DFT results

Experimentally, NaSbF6 (Fm-3m) has a volume of 17.13 Å³/atom (diffraction) and a formation enthalpy of -2060 kJ/mol (298 K).
Task: estimate the LDA result for NaSbF6 [R-3, rhombohedral] (compare: elements).
Answer: LDA equilibrium volume 13.58 Å^3/atom and E_form calculated within the LDA -2.673 eV atom⁻¹